Calculated properties

Formula & Space group & System & Method & Remark & Result & observed \\
\hline
L12 TaCo3 & Pm-3m, No. 221 & +2.4% (111) biaxial strain, out-of-plane dimension fixed & HSE06 & - & density of states within about 0.2 eV of the Fermi level 0.360 states/eV per atom; mean Fermi velocity 4.209 10⁵ m/s; energy relative to the unstrained cell 26.65 meV/atom; mean in-plane stress, positive in tension 14.43 GPa & - \\
L12 Fe3Ga & - & point defect V_Ga^×, Ga-rich regime & r2SCAN & - & defect formation energy 2.67 eV & - \\
NaYPd6O8 & Pm-3, No. 200 & - & r2SCAN & - & states at the Fermi level per eV per atom of its element (Y 4d) 0.004; states at the Fermi level per eV per atom of its element (Pd 4d) 0.28; states at the Fermi level per eV per atom of its element (O 2p) 0.053 & - \\
Na2Al2O(BO3)2 & P-31c, No. 163 & - & r2SCAN & - & volume 11.8 Å³/atom & volume 11.78 Å³/atom (diffraction) \\
spinel MgTi2O4 & - & +2% equibiaxial strain in (110) & r2SCAN & - & lowest optical phonon at the zone centre (negative if imaginary) 180.3 cm⁻¹ & - \\
TiSnPtSe6 & P312 & sheet, 4 layers & HISS+SOC & - & calculated smallest direct gap 1.440 eV & - \\
SrCa2YPt & P4/mmm, No. 123 & - & r2SCAN & - & energy of formation -0.48 eV/atom & - \\
MoWTi2Si2Ge6 & C2, No. 5 & - & PET-OMAD-S (machine-learned potential) & - & transverse speed of sound in a polycrystal 3.507 km/s; elastic Debye temperature 471.8 K & - \\
Ca3Ni4In2 & C2/m, No. 12 & - & r2SCAN & - & absorption of a small sphere in water (400 to 700 nm) 23 μm²/μm³; absorption of a small sphere in water (700 to 1350 nm) 6.9 μm²/μm³ & - \\
TaIrB3 & Cmcm, No. 63 & - & r2SCAN & - & elastic constant (C11) 524 GPa; elastic constant (C12) 210 GPa; elastic constant (C13) 227 GPa; elastic constant (C22) 640 GPa; elastic constant (C23) 219 GPa; elastic constant (C33) 500 GPa & - \\
CsAgYCl6 & C2, No. 5 & - & r2SCAN+rVV10 & - & electron mass (along b) 9.4 m_e; electron mass (along a) 31 m_e & - \\
Pd4Zn & Fdd2 & - & r2SCAN & - & interband ε2 (3 eV) 12; interband ε2 (5 eV) 5.6 & - \\
K2CuNbSe4 & Fddd, No. 70 & - & r2SCAN+SOC & - & valence spin splitting 0.00 meV; valence spin splitting coefficient α 0.00 eV Å; conduction spin splitting 0.00 meV; conduction spin splitting coefficient α 0.00 eV Å & - \\
Zr3V2Ga4 & Pnma & - & r2SCAN & - & nearest neighbours (Ga–Ga) 2.57 Å; nearest neighbours (V–Ga) 2.58 Å; nearest neighbours (Zr–Ga) 2.70 Å & - \\
LaGa0.75In0.25O3/PbHf0.75Ti0.25O3 heterojunction, pseudomorphic on GdScO3(001) & - & - & a dielectric-dependent hybrid+SOC & - & hole barrier from the first layer into the second -0.842 eV; calculated first layer's gap 5.513 eV; calculated second layer's gap 2.888 eV & - \\
SrLaZn4 & Imm2, No. 44 & - & r2SCAN & - & field gradient Vzz (Sr) -2.60 ×10²¹ V/m²; field gradient's asymmetry (Sr) 0.13; quadrupole coupling size (Sr) 19.2 MHz; highest NQR line (Sr) 3.19 MHz; field gradient Vzz (La) -6.13 ×10²¹ V/m²; field gradient's asymmetry (La) 0.92 & - \\
Ba2Y2CuPtO8 & Pnma, No. 62 & - & r2SCAN & - & vibrational free energy (50 K) 54 meV/atom; vibrational free energy (100 K) 52 meV/atom; vibrational free energy (200 K) 40 meV/atom; vibrational free energy (298 K) 19 meV/atom; vibrational free energy (600 K) -81 meV/atom; vibrational free energy (1000 K) -272 meV/atom & - \\
C14H11NO & P-1, No. 2 & - & r2SCAN+rVV10 & - & field gradient Vzz (O) -14.1 ×10²¹ V/m²; field gradient's asymmetry (O) 0.44; quadrupole coupling size (O) 8.70 MHz; highest NQR line (O) 2.52 MHz; field gradient Vzz (N) -6.39 ×10²¹ V/m²; field gradient's asymmetry (N) 0.50 & - \\
Ag2TiV2S6 & C2/m, No. 12 & - & r2SCAN & - & Neel temperature 161 K; mean field temperature 730 K; Curie Weiss temperature 730 K; magnon bandwidth 329 meV & - \\
NbRhSn half-Heusler & - & - & r2SCAN+SOC & The undoped crystal's own electrons and holes change the coefficient by 10 μV/K or more up to 10¹⁹ per cm³ at 900 K, and the second set's often at heavier doping and lower temperature too. Those values hang on the gap, and on giving electrons and holes the same relaxation time. HSE06 gives these bands a gap of 1.28 eV & undoped Seebeck coefficient (600 K) -267 μV/K; undoped Seebeck coefficient (900 K) -200 μV/K & - \\
In4GaAs2P3 & R3m, No. 160 & - & r2SCAN & - & hole mass (harmonic mean over directions) 0.119 m_e & - \\
GaAl2N3 & Cc & O on N's site, site 4a at 0.37 0.41 0.12, in the growth that favours it most & r2SCAN with HSE06 band edges & further charges may be stable & formation energy with Fermi level at valence band top (charge +1) -2.02 eV; formation energy with Fermi level at valence band top (charge -1) 6.74 eV & - \\
TlHgGaF6 & P312 & Tl on Hg's site & r2SCAN with HSE06 band edges & - & transition level above valence band (+1/-1) 1.77 eV; transition level below conduction band (+1/-1) 2.13 eV & - \\
Sr4H5F3 & P-43m, No. 215 & - & r2SCAN & - & hole mass (harmonic mean over directions) 1.177 m_e; shear modulus (Hill average) 30.77 GPa; Young's modulus (Hill average) 76.54 GPa; highest zone-centre vibration of the computed cell 980.6 cm⁻¹; energy of mixing from SrF2 and SrH2 in the Fm-3m structure 2.549 meV/atom; Poisson's ratio (Hill average) 0.244 & - \\
InGaSSe2 & Cc, No. 9 & -1% equibiaxial strain in (010) & HSE06 & - & calculated band gap 2.11 eV & - \\
Ta14AuS2 & R-3, No. 148 & - & r2SCAN & - & energy of formation -0.29 eV/atom & - \\
C5H8Cl3MnNO & P21/c, No. 14 & - & r2SCAN+rVV10 shifted to the HSE06 gap & - & refractive index at long wavelengths 1.71; electronic permittivity 2.91; refractive index at 589 nm 1.74; birefringence at long wavelengths 0.164; birefringence at 589 nm 0.186; Abbe number 29 & - \\
Nb3CAs & Cmcm, No. 63 & - & r2SCAN & - & energy of formation -0.67 eV/atom & - \\
Rb3YNb2O8 & P-3m1 & - & HSE06 & - & calculated band gap 5.94 eV & - \\
Sc2IrGa3 & P63/mmc, No. 194 & - & r2SCAN & - & plasma frequency 0.87 eV; rms Fermi velocity 1.76 ×10⁵ m/s; resistivity times mean free path 150 ×10⁻¹⁶ Ω m²; lowest plasma frequency 0.78 eV; highest plasma frequency 1.02 eV; resistivity times mean free path along best axis 129 ×10⁻¹⁶ Ω m² & - \\
SiS2 & - & nanosheet & LDA & - & calculated band gap 1.29 eV & - \\
C9H9NO2S & P-1 & - & r2SCAN+rVV10 & - & mean Bader basin volume (C) 10.3 Å³; mean Bader basin volume (H) 6.1 Å³; mean Bader basin volume (O) 19.1 Å³; mean Bader basin volume (N) 21.1 Å³; mean Bader basin volume (S) 6.9 Å³ & - \\